With HSE, we obtain for TlI3 (R-3m) a calculated band gap of 1.35 eV.
With HSE, we obtain for Ba2TeCl3 (I4/mmm) a calculated band gap of 2.43 eV.
With DD-r²SCANH with spin-orbit coupling, we obtain for orthorhombic Cu₂ZnSiSe₄ (Pmn2₁, no. 31) a calculated band gap of 1.72 eV. When Cu2ZnSiSe4 (Pmn21) is measured, the band gap is 2.35 eV (roughly, a direct gap, at room temperature, by electrolyte electroreflectance, on a single crystal).
Calculations on Sb2TeSe (P3m1) (+1% biaxial strain in the (0001) plane) with r²SCAN+D4 (remark: doubtful: the gap is so narrow that the bands may be crossed or inverted) yield a calculated band gap of 0.11 eV.
With r²SCAN+rVV10, we obtain for trigonal Ca₃Y₂Th₂Te₁₀ (P-3m1, no. 164) (ISPIN = 1) a calculated band gap of 1.31 eV.
Calculations on orthorhombic ThIF₃ (Pnma, no. 62) with HSE yield a calculated band gap of 3.92 eV.
With r²SCAN+D4, we obtain for WSe2 (P63/mmc) a calculated band gap of 1.31 eV. Measurements on WSe2 (layer-type, P63/mmc) find a band gap of 1.2 eV.
With HSE, we obtain for brannerite-type CdV₂O₆ (C2/m, no. 12) a calculated band gap of 3.69 eV.
Calculations on O3-NaScO₂ with mBJ yield a calculated band gap of 5.60 eV.
With HSE, we obtain for monoclinic Hg₂S₃O₁₀ (P2/c, no. 13) a calculated band gap of 4.36 eV.
Calculations on zincblende BP (F-43m, no. 216) ((110) in-plane biaxial strain of -2.4%) with GW (G₀W₀@PBE) yield a calculated band gap of 1.50 eV. Experiment gives unstrained BP (adamantine, F-43m) a band gap of 2.0 eV (300 K).
Calculations on tetragonal CuAlGeS₄ (I-4, no. 82) with HSE yield a calculated band gap of 2.73 eV.